Computed values

Crystal  Space group  System  Theory  Remark  Result  measured
RaHfSeS$_2$  I4/mcm  -  r2SCAN, of the electrons alone, at long wavelengths  -  birefringence 0.062; refractive index 2.863  -
Ca$_2$RuBr$_6$  P$\bar{3}$1m  -  DFT (r2SCAN)  -  magnetic moment 0.00 μB/atom  -
β-indium sesquiselenide  R$\bar{3}$m  -  DFT (r2SCAN)  without LO-TO splitting  highest zone-center phonon 207 cm-1  In2Se3 (3-layer polytype, R3m): highest zone-centre phonon = 247.5 cm⁻¹ (powder, Raman)
Heusler Co$_2$ZrSn  Fm$\bar{3}$m  -  DFT (r2SCAN)  -  magnetic moment 0.50 μB/atom  saturation moment per atom = 0.378 μB (at 4.2 or 5 K)
RuAsP  Pmn2$_1$  under uniaxial strain of -2.25% in the [001] direction, other dimensions fixed  PET-MAD-S 1.6+D3(BJ) (machine-learned potential)  -  lowest optical phonon at the zone centre (negative if imaginary) 128.5 cm⁻¹  -
Cd2SSe  P-4m2  -2.4% biaxial strain in the (001) plane  RPBE  -  electron effective mass 0.11 m_e  -
Ta5Ni2OsSe2  P4mm  -  r2SCAN+rVV10  the magnetic order is undecided  largest atomic moment 0.27 μB; magnetisation 0.08 T; size of the spin polarisation at Fermi level 24 %; lead of parallel spins over the best other order 1 meV per magnetic atom  -
GaB2N2P  I-4m2  -  MACE-MPA-0 (machine-learned potential)  -  shear modulus (Hill average) 90.80 GPa; Young's modulus (Hill average) 230.9 GPa; elastic constant C11 312.5 GPa; elastic constant C12 26.70 GPa; elastic constant C13 148.8 GPa; elastic constant C33 260.2 GPa  -
Sc$_3$BPb  Pm$\bar{3}$m  -  DFT (PBEsol)  -  shear modulus (Hill average) 70.43 GPa; Young's modulus (Hill average) 165.5 GPa; elastic constant C11 199.2 GPa; elastic constant C12 27.74 GPa; elastic constant C44 61.75 GPa; Poisson's ratio (Hill average) 0.175  -
Mg$_2$PI  R$\bar{3}$m  -  GLLB-SC  -  hole mass (harmonic mean over directions) 0.444 m_e  -
Heusler Ru$_2$TaAl  Fm$\bar{3}$m  -  DFT (r2SCAN)  -  density 11.73 g/cm³; energy above competing phases -205 meV/atom; cohesive energy 6.87 eV/atom; states at Fermi level 0.01 per eV per atom  -
Rb2Mo3O10  Pnma  -  DFT (r2SCAN)  -  magnetic moment 0.00 μB/atom  -
Fr$_2$LiVO$_4$  Cmc2$_1$  -  r2SCAN+rVV10  -  formation energy -2.45 eV/atom  -
ordered Sn$_{0.5}$Ge$_{0.25}$Si$_{0.25}$  P$\bar{4}$m2  uniaxial [001] strain of +1%  PET-MAD-S 1.6 (machine-learned potential)  -  volume 28.2 Å³/atom  -
Ca$_3$Rh$_4$Sn$_4$  I$\bar{4}$3m  -  PBEsol with the coupling to phonons  -  Sommerfeld coefficient γ 14.36 mJ/(mol K²)  -
TiTaC$_2$  I4$_1$/amd  -  PET-OMAD-S (machine-learned potential)  -  volume 10.4 Å³/atom  -
rutile ZnF2  P42/mnm  at 9 GPa  HSE06@PBE  -  theoretical band gap 6.22 eV  ZnF2 (P42/mnm) at ambient pressure: band gap = 7.0 eV
Al Σ5(310) with Sc and Si  -  -  VASP (PBEsol)  -  boundary energy -0.125 J/m²; work of separation 2.10 J/m²; boundary expansion 1.52 Å  -
SrBeGe  P6$_3$/mmc  -  DFT (r2SCAN)  -  density 4.25 g/cm³; cohesive energy 3.61 eV/atom; states at Fermi level 0.20 per eV per atom  -
rock salt lanthanum monotelluride  -  -  r2SCAN+rVV10  -  density 6.54 g/cm³; energy above competing phases -110 meV/atom; states at Fermi level 0.70 per eV per atom  density = 6.68 g/cm³ (cubic, theoretical density)
SnPb$_3$S$_4$  Cmmm  4 GPa  DFT-LDA  -  lowest optical phonon at the zone centre (negative if imaginary) 43.77 cm⁻¹  -
Sc$_2$InN$_3$  I4/mmm  -  PBEsol on HSE06 bands + spin-orbit coupling  doubtful  hole mobility at 300 K (mean over directions) 155.8 cm²/(V s); hole mobility at 300 K (in the basal plane) 232.4 cm²/(V s)  -
Cs2KLuF6  Fm-3m  -  r2SCAN, of the electrons alone, at long wavelengths  -  birefringence 0.000; refractive index 1.480  -
CrB-type calcium monosilicide  -  +0.8% (001) biaxial strain  DFT (PBEsol)  -  resistivity at 300 K 33.3 μΩ cm  unstrained CaSi (CrB type, Cmcm): resistivity = 61.8 μΩ cm (300 K, four-point van der Pauw)
CaGaSnH  P3m1  -  DFT (PBEsol)  -  elastic constant C44 30.09 GPa; highest zone-centre vibration of the computed cell 1256 cm⁻¹; Poisson's ratio (Hill average) 0.214; longitudinal speed of sound in a polycrystal 4.335 km/s; transverse speed of sound in a polycrystal 2.615 km/s; elastic Debye temperature 319.3 K  -
Co₃Mn₂Y  P6/mmm  -  DFT (r2SCAN)  -  magnetic moment 1.84 μB/atom  -
B2 RuAl  Pm-3m  at 12 GPa  PET-OMAD-S (machine-learned potential)  without LO-TO splitting  highest zone-center phonon 352 cm-1  -
face-centered cubic iridium  -  -3% (001) biaxial strain  DFT (PBEsol)  -  density 23.57 g/cm³; mean distance to the nearest neighbour 2.627 Å; shortest distance from Ir to its first shell of neighbours 2.627 Å; longest distance from Ir to its first shell of neighbours 2.702 Å; strain normal to the (001) plane 2.436 %  unstrained Ir (Fm-3m): density = 22.41 g/cm³ (specific gravity relative to water at 4 C)
K$_2$LiAlF$_6$:Cr3+ (5 GPa)  -  -  embedded-cluster CASCI(3,5) on r2SCAN orbitals  -  ²E level 1.949 eV; ⁴T2 absorption 1.933 eV; Stokes shift of ⁴T2 0.330 eV; emission energy 1.603 eV  -
B3 zinc monoxide  -  -  DFT (PBE)  -  Poisson's ratio (Hill average) 0.358; longitudinal speed of sound in a polycrystal 5.811 km/s; transverse speed of sound in a polycrystal 2.736 km/s; elastic Debye temperature 396.2 K  ZnO (P63mc): longitudinal speed of sound = 6350 m/s, transverse speed of sound = 2.84 km/s (293 K), Debye temperature = 416 K; ZnO (wurtzite, P63mc): Poisson's ratio = 0.356 (Voigt average from measured single-crystal stiffnesses)
LiMg7  P-6m2  -  DFT (PBEsol)  -  density 1.671 g/cm³; mean distance to the nearest neighbour 3.112 Å; mean distance from Mg to its 12 nearest neighbours 3.146 Å; mean distance from Li to its 12 nearest neighbours 3.138 Å  -
Ac3Ir  C2/m  -  DFT (r2SCAN)  -  formation energy -0.49 eV/atom  -